r²SCAN+rVV10 run on monoclinic HfZr₂S₆ in C2/m, No. 12, at 300 K finished: median speed (heat carriers along the worst direction) = 1.6 km/s, median lifetime (heat carriers along the worst direction) = 44 ps
r²SCAN run on orthorhombic chromium(III) vanadate finished: volume = 11.4 Å³ per atom [measured: volume 11.38 Å³/atom (diffraction)]
MACE-MPA-0 (machine-learned potential) run on chalcopyrite AgFeSe₂ in I4̄2d, No. 122 finished: energy of formation = -0.08 eV per atom
r²SCAN+U run on FePO4·H2O in C2/c, at 600 K finished: frequency below which heat is carried in 100 nm grains (50%) = 88 cm-1, frequency below which heat is carried in 100 nm grains (90%) = 322 cm-1
r²SCAN+U run on orthorhombic Fe₅O₄F₈ in Cmmm, No. 65 finished: mean Bader charge (Fe) = 2.07 e, mean Bader charge (O) = -1.10 e, mean Bader charge (F) = -0.74 e
r²SCAN+rVV10 run on triclinic In₅Ga₃Te₂Se₆ in P1, No. 1, In-site Cd (CdIn) (site 1 of 5), 1 in 10 (remark: doubtful: it includes the strain energy of another functional's geometry) finished: substitution energy = 0.86 eV
r²SCAN+rVV10 run on rhombohedral Ta₃CSe₃ in R3̄, No. 148 finished: interband ε2 (0.5 eV) = 16, interband ε2 (0.75 eV) = 18, interband ε2 (1 eV) = 19, interband ε2 (1.25 eV) = 21, interband ε2 (1.5 eV) = 16, interband ε2 (2 eV) = 11
HSE06 run on rhombohedral InGaPSb in R3m, No. 160 finished: computed band gap = 0.00 eV
SevenNet-l3i5+D3(BJ) (machine-learned potential) run on tetragonal HfPtO₄ in I4₁md, No. 109, on the lattice of GePtO4 finished: lowest optical phonon at the zone centre (negative if imaginary) = -178.3 cm⁻¹
r²SCAN+U run on trirutile LiV₂F₆ finished: shear modulus = 38.5 GPa, Young's modulus = 101 GPa, Poisson ratio = 0.31, density = 3.66 g/cm³, hydrostatic bulk modulus = 88.5 GPa, universal anisotropy index = 1.4
r²SCAN run on tetragonal V₂Fe₅SiB₂ in P4/mbm, No. 127 finished: net moment = 0.00 μB per atom
r²SCAN run on orthorhombic Sc₃Co₄P₄ in Immm, No. 71 finished: field gradient Vzz (Co) = -3.38 ×10²¹ V/m², field gradient's asymmetry (Co) = 0.90, quadrupole coupling size (Co) = 34.3 MHz, highest NQR line (Co) = 6.72 MHz
HSE06 run on monoclinic In₃GaTeSeS₂ in Pm, No. 6 finished: computed band gap = 1.75 eV
HSE06 run on trigonal Co₃PdNi₂(112̄0) surface in P3m1, No. 156, 3.8 Å film finished: computed band gap = 0.00 eV
r²SCAN run on TaZn2Ga4 in I4/mmm finished: unscreened plasma energy of free electrons = 6.43 eV, lowest plasmon = 14.90 eV, sunlight absorbed by an opaque piece = 38 %, daylight through a 10 nm film = 29 %, width of hyperbolic range = 0.00 eV, mean interband ε2 from 800 to 2500 nm = 30
SevenNet-l3i5 (machine-learned potential) run on monoclinic Cd₂Si₂Bi₃Sb in C2, No. 5 finished: lowest optical phonon at the zone centre (negative if imaginary) = 16.15 cm⁻¹